Computed values

At the DFT (r2SCAN) level, Na2BaNpF8 in I-4m2 shows a mean atomic volume of 15.5 Å³/atom.
At the DFT (r2SCAN) level, dimanganese boride in P-1, triclinic shows a mean atomic volume of 10.7 Å³/atom. When Mn2B (I4/mcm) is measured, the volume is 9.29 Å³/atom (diffraction).
According to DFT (r2SCAN), Zn2W3O8 in P6_3mc, hexagonal has a mean atomic volume of 11.1 Å³/atom.
According to DFT (r2SCAN), Cs2TlBiF6 in Fm-3m, cubic has a mean atomic volume of 23.5 Å³/atom. As measured, it has a volume of 23.01 Å³/atom (diffraction).
At the r2SCAN+U level, FrUBr6 in R-3m shows a mean atomic volume of 43.0 Å³/atom.
According to r2SCAN+U+rVV10, vanadium(III) bromide in C2/c, monoclinic has a mean atomic volume of 28.3 Å³/atom.
At the DFT (r2SCAN) level, ordered Zr0.25Ti1.75N in Amm2, orthorhombic (uniaxial strain ∥ [100]: +2.4%) shows a mean atomic volume of 13.0 Å³/atom.
At the DFT-PBEsol level, MgTiP2O8 in C2/m, monoclinic shows a mean atomic volume of 11.1 Å³/atom.
According to DFT (r2SCAN), Cu2GaBSe4 in I-4, tetragonal has a mean atomic volume of 19.3 Å³/atom.
At the hybrid DFT (HSE06) level, IrPdO4 in Cmmm, orthorhombic (+0.75% (001) biaxial strain) shows a mean atomic volume of 10.6 Å³/atom.
According to r2SCAN+rVV10, TiSb2O7 in Pnma, orthorhombic (treated as non-magnetic) has a mean atomic volume of 11.2 Å³/atom.
At the DFT-PBEsol level, YSc3Ru6Ni2 in R3m, rhombohedral shows a mean atomic volume of 15.6 Å³/atom.